Calculated properties

Crystal & Symmetry & System & measured & Method & Remark & Result \\
\hline
gamma-TeO2 & P212121 & - & a = 4.351, b = 4.898, c = 8.576 Å (diffraction, on the paper's own axes) & HSE06 & doubtful: two programs disagree under PBEsol & lattice parameter b 4.910 angstrom \\
C$_{28}$H$_{18}$N$_{2}$O$_{2}$ & P2$_{1}$/c, monoclinic & - & a = 21.28, b = 7.011, c = 6.54 Å (single crystal, 271 K, single-crystal X-ray diffraction, on the paper's own axes) & r2SCAN+D3(BJ) & doubtful: two programs disagree under rVV10 & lattice parameter b 6.823 angstrom \\
Ge$_{6}$Se$_{5}$Te & C2/m, monoclinic & +3% uniaxial deformation along [100] & - & r²SCAN & doubtful: the cells may differ in a second way, such as a distortion that only some of them made, so their differences needn't come from the stated change & lattice parameter b 4.019 angstrom; lattice constant c 11.56 angstrom; ρ 5.617 g cm⁻³; average distance from each atom to its closest neighbor 2.670 angstrom; shortest Se nearest-neighbour distance 2.583 angstrom; maximum distance from Se to its first-shell neighbors 3.207 angstrom \\